{"formula": "Sr₂GaSnTe₅", "sg": "Cmc2₁, #36", "xc": "r2SCAN+rVV10", "ΔE_hull [meV per atom]": 38, "atomization energy per atom [eV atom⁻¹]": 3.59, "DOS at the Fermi level [per eV per atom]": 0.36, "bare Sommerfeld coefficient [mJ/(mol K²)]": 7.74, "volumetric mass density [g cm⁻³]": 5.64, "E_form (SOC) [eV atom⁻¹]": -1.042}
{"formula": "Ti₃InAl₂", "sg": "P4/mmm, #123", "xc": "r2SCAN meta-GGA", "ΔE_hull [meV per atom]": 4, "atomization energy per atom [eV atom⁻¹]": 4.32, "DOS at the Fermi level [per eV per atom]": 0.72, "bare Sommerfeld coefficient [mJ/(mol K²)]": 10.14, "volumetric mass density [g cm⁻³]": 5.08}
{"formula": "NiAs-type CoSb", "sg": "P63/mmc", "measured": "standard entropy 70.7 J/(mol K) (hexagonal, 298 K)", "xc": "DFT (PBEsol)", "S_298.15 [J/(mol K)]": 66.02}
{"formula": "Y₂Ni₂S₅", "sg": "Cmc2₁, #36", "xc": "PET-OMat, harmonic, at constant volume, on a structure that the potential relaxed and DFT didn't", "harmonic phonon heat capacity at 298 K calculated with a machine-learned potential [J/(mol K)]": 207.0}
{"formula": "CuCNTe", "sg": "R3m, #160", "xc": "r2SCAN meta-GGA", "minimum optical phonon frequency ω_min at the Γ point (imaginary modes negative) [cm-1]": 117.2, "CTE perpendicular to c at 300 K [×10⁻⁶ K⁻¹]": 20.83, "Grüneisen parameter at 300 K": 0.786, "C_p at 300 K [J/(mol K)]": 83.48, "S_298.15 [J/(mol K)]": 125.64}
{"formula": "Zn₂(O₂)F₄", "sg": "C2/m, #12", "xc": "r2SCAN+rVV10", "C_V at 50 K [J/(mol K)]": 52.0, "C_V at 100 K [J/(mol K)]": 96.8, "C_V at 200 K [J/(mol K)]": 149.6, "C_V at 298 K [J/(mol K)]": 169.6, "C_V at 600 K [J/(mol K)]": 188.0, "C_V at 1000 K [J/(mol K)]": 194.4}
{"formula": "Mg₃ZrCu₈", "sg": "P3m1, #156", "xc": "r2SCAN meta-GGA", "ΔE_hull [meV per atom]": 3, "atomization energy per atom [eV atom⁻¹]": 3.64, "DOS at the Fermi level [per eV per atom]": 0.56, "bare Sommerfeld coefficient [mJ/(mol K²)]": 15.8, "volumetric mass density [g cm⁻³]": 6.57}
{"formula": "Sr₂Ga₂Ge", "sg": "C2/m, #12", "xc": "r2SCAN meta-GGA", "ΔE_hull [meV per atom]": 83, "atomization energy per atom [eV atom⁻¹]": 3.22, "DOS at the Fermi level [per eV per atom]": 0.25, "bare Sommerfeld coefficient [mJ/(mol K²)]": 2.95, "volumetric mass density [g cm⁻³]": 4.75}
{"formula": "Ca₄PtCu", "sg": "C2/c, #15", "xc": "r2SCAN meta-GGA", "ΔE_hull [meV per atom]": 73, "atomization energy per atom [eV atom⁻¹]": 3.38, "DOS at the Fermi level [per eV per atom]": 0.53, "bare Sommerfeld coefficient [mJ/(mol K²)]": 7.44, "volumetric mass density [g cm⁻³]": 4.03, "E_form (SOC) [eV atom⁻¹]": -0.379}
{"formula": "amorphous B53Mg47 oxide", "xc": "r2SCAN+rVV10", "remark": "a learned potential made the glass", "vibrational entropy at 300 K [k_B per atom]": 1.67, "ZPVE [meV per atom]": 106}
{"formula": "Ta2MoZn", "sg": "P4/mmm", "xc": "r2SCAN meta-GGA", "ΔE_hull [meV per atom]": 74, "atomization energy per atom [eV atom⁻¹]": 5.85, "DOS at the Fermi level [per eV per atom]": 0.31, "bare Sommerfeld coefficient [mJ/(mol K²)]": 2.92, "volumetric mass density [g cm⁻³]": 13.32, "E_form (SOC) [eV atom⁻¹]": -0.105}
{"formula": "PdCrSbO₆", "sg": "P4₂nm, #102", "xc": "harmonic phonons (r2SCAN+U, with PBEsol+U's Born charges)", "r2SCAN+U top-to-bottom frequency ratio of the first phonon gap (1 if gapless)": 1.33, "phonon zero-point energy E_ZP from r2SCAN with a Hubbard U correction [meV per atom]": 77.4, "r2SCAN+U vibrational entropy S_vib at 298 K [J/(mol K)]": 141.3, "r2SCAN+U harmonic constant-volume heat capacity at 298 K [J/(mol K)]": 159.3}
{"formula": "B20 CoSi", "sg": "P2₁3, #198", "measured": "heat capacity 10.6 cal/(mol K) (293 K)", "xc": "r2SCAN meta-GGA", "C_V at 50 K [J/(mol K)]": 3.0, "C_V at 100 K [J/(mol K)]": 16.0, "C_V at 200 K [J/(mol K)]": 34.8, "C_V at 298 K [J/(mol K)]": 42.0, "C_V at 600 K [J/(mol K)]": 47.8, "C_V at 1000 K [J/(mol K)]": 49.0}
{"formula": "PdGe", "sg": "P2₁3, #198", "xc": "PBEsol+DMFT", "electronic heat capacity coefficient [mJ/(mol K²)]": 0.964}
{"formula": "hexagonal Mn₅Si₃", "measured": "heat capacity 46.7 cal/(mol K) (293 K)", "xc": "r2SCAN, harmonic, at constant volume", "harmonic vibrational heat capacity at 298 K calculated with r2SCAN [J/(mol K)]": 174.4}
{"formula": "HfAs", "sg": "Fm3̄m, #225", "xc": "r2SCAN, harmonic, at constant volume", "harmonic vibrational heat capacity at 298 K calculated with r2SCAN [J/(mol K)]": 47.6}
{"formula": "MgZnGa", "sg": "P-6m2", "xc": "r2SCAN meta-GGA", "ΔE_hull [meV per atom]": 46, "atomization energy per atom [eV atom⁻¹]": 2.12, "DOS at the Fermi level [per eV per atom]": 0.28, "bare Sommerfeld coefficient [mJ/(mol K²)]": 1.98, "volumetric mass density [g cm⁻³]": 5.06}
{"formula": "TiW₄", "sg": "I4/m, #87", "xc": "PBEsol+DMFT", "electronic heat capacity coefficient [mJ/(mol K²)]": 6.950}
{"formula": "GaTeCl", "sg": "Pnnm, #58", "xc": "r2SCAN+rVV10", "C_V at 50 K [J/(mol K)]": 30.6, "C_V at 100 K [J/(mol K)]": 51.9, "C_V at 200 K [J/(mol K)]": 66.6, "C_V at 298 K [J/(mol K)]": 70.8, "C_V at 600 K [J/(mol K)]": 73.8, "C_V at 1000 K [J/(mol K)]": 74.4}
{"formula": "MgCoIrSn", "sg": "F4̄3m, #216", "case": "under biaxial strain of +3% in the (110) plane, other dimensions fixed", "xc": "PBEsol+DMFT", "electronic heat capacity coefficient [mJ/(mol K²)]": 14.840}
{"formula": "Co₈Pt", "sg": "I4/mmm, #139", "xc": "r2SCAN meta-GGA", "ΔE_hull [meV per atom]": 35, "atomization energy per atom [eV atom⁻¹]": 4.85, "DOS at the Fermi level [per eV per atom]": 0.71, "bare Sommerfeld coefficient [mJ/(mol K²)]": 15.12, "volumetric mass density [g cm⁻³]": 10.74, "E_form (SOC) [eV atom⁻¹]": -0.016}
{"formula": "ZrNbO₄", "sg": "I4̄m2, #119", "xc": "PBEsol+DMFT", "electronic heat capacity coefficient [mJ/(mol K²)]": 31.152}
{"formula": "Cu₂HgSnTe₃Se", "sg": "Cm, #8", "xc": "r2SCAN+rVV10", "vibrational entropy at 50 K [J/(mol K)]": 70.4, "vibrational entropy at 100 K [J/(mol K)]": 158.4, "vibrational entropy at 200 K [J/(mol K)]": 278.4, "vibrational entropy at 298 K [J/(mol K)]": 354.4, "vibrational entropy at 600 K [J/(mol K)]": 491.2, "vibrational entropy at 1000 K [J/(mol K)]": 592.8}
{"formula": "InO", "sg": "I4/mmm, #139", "xc": "DFT (PBEsol)", "S_298.15 [J/(mol K)]": 50.68}
{"formula": "Sc₃Ni₂In₄", "sg": "P6̄, #174", "xc": "r2SCAN meta-GGA", "ΔE_hull [meV per atom]": 0.0, "atomization energy per atom [eV atom⁻¹]": 3.98, "DOS at the Fermi level [per eV per atom]": 0.26, "bare Sommerfeld coefficient [mJ/(mol K²)]": 5.58, "volumetric mass density [g cm⁻³]": 6.84}
{"formula": "LaGe", "sg": "Cmcm, #63", "measured": "LaGe (Pnma): Sommerfeld coefficient 5 mJ/(mol K²) (from the heat capacity, on a single crystal)", "xc": "r2SCAN meta-GGA", "SC gap [meV]": 0.12, "London length λ_L [nm]": 81, "coherence length ξ [nm]": 470, "Sommerfeld constant γ including the electron-phonon factor (1 + λ) [mJ/(K² mol of formula units)]": 4.3, "Fermi-level density of states g(E_F) summed over spin [per eV per atom]": 0.62, "intraband plasma frequency Ω_p [eV]": 3.0}
{"formula": "VNi₆Zn₅", "sg": "Cmmm, #65", "xc": "r2SCAN meta-GGA", "ΔE_hull [meV per atom]": 30, "atomization energy per atom [eV atom⁻¹]": 3.54, "DOS at the Fermi level [per eV per atom]": 0.57, "bare Sommerfeld coefficient [mJ/(mol K²)]": 16.2, "volumetric mass density [g cm⁻³]": 8.68}
{"formula": "BaPtAuZn₂", "sg": "I4mm, #107", "xc": "r2SCAN meta-GGA", "ΔE_hull [meV per atom]": 33, "atomization energy per atom [eV atom⁻¹]": 3.44, "DOS at the Fermi level [per eV per atom]": 0.43, "bare Sommerfeld coefficient [mJ/(mol K²)]": 5.00, "volumetric mass density [g cm⁻³]": 10, "E_form (SOC) [eV atom⁻¹]": -0.613}
{"formula": "ScHfNiPt", "sg": "F4̄3m, #216", "xc": "r2SCAN meta-GGA", "ΔE_hull [meV per atom]": 108, "atomization energy per atom [eV atom⁻¹]": 5.98, "DOS at the Fermi level [per eV per atom]": 0.76, "bare Sommerfeld coefficient [mJ/(mol K²)]": 7.16, "volumetric mass density [g cm⁻³]": 11.69, "E_form (SOC) [eV atom⁻¹]": -0.803}
{"formula": "La₂AlCrO₆", "sg": "C2/m, #12", "xc": "r2SCAN+U", "C_V at 50 K [J/(mol K)]": 28, "C_V at 100 K [J/(mol K)]": 75, "C_V at 200 K [J/(mol K)]": 151, "C_V at 298 K [J/(mol K)]": 191, "C_V at 600 K [J/(mol K)]": 232, "C_V at 1000 K [J/(mol K)]": 243}
{"formula": "Sc₂SnS", "sg": "R3m, #160", "xc": "r2SCAN meta-GGA", "ΔE_hull [meV per atom]": 79, "atomization energy per atom [eV atom⁻¹]": 4.92, "DOS at the Fermi level [per eV per atom]": 0.56, "bare Sommerfeld coefficient [mJ/(mol K²)]": 5.32, "volumetric mass density [g cm⁻³]": 4.82, "E_form (SOC) [eV atom⁻¹]": -1.354}
{"formula": "Ga₂SiS", "sg": "I4̄2d, #122", "xc": "r2SCAN, harmonic, at constant volume", "harmonic vibrational heat capacity at 298 K calculated with r2SCAN [J/(mol K)]": 88.8}